* Li4InBr5 [P3m1, #156]: r2SCAN+rVV10 average volume per atom 27.4 Å³ per atom
* La3SnGe [Fmmm, #69]: DFT-r2SCAN average volume per atom 30.2 Å³ per atom
* Mg3Y3IrSi2 [P-62m, #189]: DFT-r2SCAN average volume per atom 21.2 Å³ per atom
* CaHfN2 [R-3m, #166]: DFT-PBEsol average volume per atom 12.7 Å³ per atom
* Dy2Fe14Al3 [R-3m, #166]: DFT-r2SCAN average volume per atom 14.1 Å³ per atom
* In3GaTe2SeS [Cm, #8]: rVV10 average volume per atom 32.4 Å³ per atom
* Cs2Np2VSe6 [C2/m, #12]: r2SCAN+rVV10 average volume per atom 32.6 Å³ per atom
* Cs2NaGeAs2 [Ibam, #72]: r2SCAN+rVV10 average volume per atom 31.4 Å³ per atom
* tetragonal CaTiO3 perovskite, +1.5% uniaxial strain parallel to [110]: rigid-ion Morse (force field) average volume per atom 11.4 Å³ per atom; vs observed: unstrained CaTiO3 (I4/mcm): volume 11.76 Å³/atom (298 K, diffraction)
* YLaNi4Ga2 [P-6m2, #187]: SOGGA average volume per atom 16.6 Å³ per atom
* BaCaS2O8 [R-3]: r2SCAN+D4 average volume per atom 13.7 Å³ per atom
* Fe5CoNi6 [Immm, #71]: DFT-PBEsol average volume per atom 10.7 Å³ per atom
* SrGdAu2Ga2 [P-3m1, #164]: DFT-PBEsol average volume per atom 22.4 Å³ per atom
* Nb3CrAl2Si2 [P3m1, #156]: DFT-r2SCAN average volume per atom 16.8 Å³ per atom
* CoNi2 [I4/mmm], -0.5% biaxial strain in the (001) plane: optB88-vdW average volume per atom 10.7 Å³ per atom
* kahlenbergite (KAl11O17): DFT-r2SCAN average volume per atom 10.6 Å³ per atom
* In4P2NSb [Pmm2, #25]: DFT-r2SCAN average volume per atom 24.7 Å³ per atom
* SnPtO4 [Cmmm, #65], ε_biax = +0.75% in the (100) plane: DFT-r2SCAN average volume per atom 11.6 Å³ per atom
* Sc2FeZn4Ge2 [I4/mmm, #139], ↑↓↑↓ spin stacking of (101) planes: DFT-PBEsol average volume per atom 16.4 Å³ per atom
* NaCaCoF6 [C2]: r2SCAN+U average volume per atom 13.6 Å³ per atom
* Cu2CoAl3 [P4/mmm, #123]: SevenNet-l3i5 (machine-learned potential) (remark: doubtful: it relaxed to a cell whose proportions differ from the given one's by over 8%) average volume per atom 13.0 Å³ per atom
* LiAg4Cl5 [P3m1, #156]: r2SCAN+rVV10 average volume per atom 24.4 Å³ per atom
* AgBi2Te4 [R-3m]: r2SCAN+rVV10 average volume per atom 31.2 Å³ per atom
* La2MgGeO6 [P21/c]: DFT-HSE06 average volume per atom 11.7 Å³ per atom
* ScHf2Zr3N6 [C2/m, #12]: DFT-r2SCAN average volume per atom 11.8 Å³ per atom
* Ca4CdAg3 [Im-3m, #229]: DFT-r2SCAN average volume per atom 25.7 Å³ per atom
* Fe0.25Co0.75Sn2 [I4/mcm], random alloy: DFT-r2SCAN average volume per atom 18.5 Å³ per atom
* MoReSi [P-62m, #189]: DFT-PBEsol average volume per atom 13.9 Å³ per atom
* HgB4O6F2 [P-1]: DFT-r2SCAN average volume per atom 11.5 Å³ per atom
* LaNi4As2 [R-3m, #166]: DFT-r2SCAN average volume per atom 15.2 Å³ per atom
* La3FeAl3Si2 [P-62m, #189]: DFT-r2SCAN average volume per atom 22.1 Å³ per atom
* AgPdSn2 [P4/mmm, #123]: DFT (LDA) (remark: doubtful: it relaxed to a cell whose proportions differ from the given one's by over 8%) average volume per atom 19.4 Å³ per atom